Computed values

compound & space group & system & functional & remark & result & experiment \\
\hline
Zr3Mn4Ge4 & Immm & - & DFT-r2SCAN & - & volume 16.7 Å³/atom & - \\
AgPd(CO₃)₂ & P1̄ & - & DFT-r2SCAN & - & largest spin moment within a sphere 0.60 μB & - \\
Sr₂MnWO₆ & I4/m & - & DFT-r2SCAN & not the ground state; doubtful & mean electron effective mass 0.84 m_e & - \\
CoVO₃ & P1̄ & - & r2SCAN+U & - & energy above hull 15 meV/atom; density 5.21 g/cm³ & - \\
Co₃Ag₃Sb₄ & Pm & - & r2SCAN+rVV10 & - & density 9.16 g/cm³; energy above competing phases 75 meV/atom; cohesive energy 3.57 eV/atom; states at Fermi level 0.44 per eV per atom & - \\
UHSBr & R3m & - & r2SCAN+rVV10 & - & calculated least direct gap 0.25 eV; calculated band gap with spin-orbit coupling 0.14 eV & - \\
(112̄0) wurtsalt ZnZrN₂ surface & - & 8.2 Å thick film & DFT-r2SCAN & - & surface electron affinity 1.98 eV & - \\
Cd₄S₂SeTe & I4̄ & - & Stillinger-Weber (force field) & - & lowest optical phonon at the zone centre (negative if imaginary) 97.56 cm⁻¹ & - \\
B2 LuPd & - & - & SCAN & - & volume 19.5 Å³/atom & volume = 19.91 Å³/atom (diffraction) \\
Ti₂MoC₂Si & P3m1 & - & DFT (LDA) & - & density of states within about 0.4 eV of the Fermi level 0.421 states/eV per atom & - \\
Ba₂MgBi₂ & Cmc2₁ & bismuth self-interstitial & DFT-HSE06 & further charges may be stable & transition level above valence band (+2/0) 0.24 eV; transition level below conduction band (+2/0) 0.72 eV; transition level above valence band (0/-1) 0.50 eV; transition level below conduction band (0/-1) 0.46 eV & - \\
AlOF & Pnma & at 300 K & DFT-r2SCAN & - & median free path (heat carriers) 20 nm; median speed (heat carriers) 4.0 km/s; median lifetime (heat carriers) 4.9 ps & - \\
Ca₂LaYSe₄ & P2/m & - & r2SCAN+rVV10 & - & bulk modulus 66 GPa & - \\
CaIn₂Bi & I4̄m2 & - & r2SCAN+rVV10 & - & width of hyperbolic range 0.00 eV; mean interband ε2 from 800 to 2500 nm 63 & - \\
amorphous Ge₃₄As₂₆Se₄₀ (at.%) & - & - & r2SCAN+rVV10 & a learned potential made the glass; this method failed its lab check; its conductivities tend to be low & Allen-Feldman thermal conductivity (600 K) 0.183 W/(m K) & - \\
half-Heusler LiCdAs & F4̄3m & - & DFT-r2SCAN & - & net magnetic moment 0.00 μB/atom & - \\
Chevrel-phase TlMo₆Se₈ & - & - & DFT-r2SCAN & - & elastic constant (C15) -5.4 GPa & - \\
Pmn21 WTe2(001) on Fm-3m NaI(110) & - & - & r2SCAN+rVV10 with HSE06 band edges & this method failed a lab check: a barrier's change between two metals on one substrate & electron barrier 2.86 eV; hole barrier 1.61 eV & - \\
film of Fe₃Zr on amorphous Al₂O₃ & - & - & DFT-r2SCAN & a learned potential made the glass; this method failed a lab check: effective work function on HfO₂ & effective work function 3.824 eV & - \\
(010) TlAuS surface & Cmcm & - & DFT-r2SCAN & - & surface energy 0.24 J/m2 & - \\
CaAu₃BiF₂ & P2₁/m & - & DFT-r2SCAN & - & net magnetic moment 0.00 μB/atom & - \\
ordered CaGa₂.₅Al₁.₅ & P4̄m2 & - & SOGGA & - & density of states within about 0.4 eV of the Fermi level 0.269 states/eV per atom & - \\
Li₃VO₄·8H₂O & Pc & - & r2SCAN+rVV10 & - & energy above hull 2 meV/atom; cohesive energy 3.98 eV/atom; density 1.68 g/cm³ & - \\
amorphous In₂O₃-ZnO (molar ratio 90.5:9.5) & - & - & r2SCAN+rVV10 & a learned potential made the glass & density 6.803 g/cm³; Young's modulus 104.079 GPa; mean coordination of the cations 5.496; mean bond length 2.153 Å; formation energy -1.755 eV/atom & - \\
YIrSi₂ & Cmcm & - & DFT-r2SCAN & - & bulk modulus 142 GPa & - \\
NiPtCrO₆ & P3̄1c & - & r2SCAN+U & - & elastic constant (C11) 293 GPa; elastic constant (C12) 147 GPa; elastic constant (C13) 123 GPa; elastic constant (C33) 192 GPa; elastic constant (C44) 92.4 GPa; elastic constant (C15) -20.2 GPa & - \\
Ni₂MoO₅ & P1̄ & - & r2SCAN+U & - & density 5.62 g/cm³; energy above competing phases 110 meV/atom & - \\
CoIr₂ & Cm & - & DFT-r2SCAN & - & mean Bader charge (Co) 0.49 e; mean Bader charge (Ir) -0.25 e & - \\
BaGd2O4 & Pnma & - & DFT-r2SCAN & - & rms displacement at 298 K (O, a) 0.090 Å; rms displacement at 298 K (O, b) 0.081 Å; rms displacement at 298 K (O, c) 0.088 Å & - \\
In0.75Al0.25As/In0.8125Al0.1875P on InP(001) & - & - & HSE06 + SOC & - & electron barrier from the first layer into the second 0.372 eV; hole barrier from the first layer into the second 0.425 eV; calculated first layer's gap 0.878 eV; calculated second layer's gap 1.676 eV & - \\
MnPdTe₄ & C2/m & - & r2SCAN+rVV10 & - & density 7.33 g/cm³; energy above competing phases 24 meV/atom; cohesive energy 3.34 eV/atom; states at Fermi level 0.39 per eV per atom & - \\
Ba₂RhPtSn₄ & Amm2 & - & DFT-r2SCAN & - & bulk modulus 59 GPa & - \\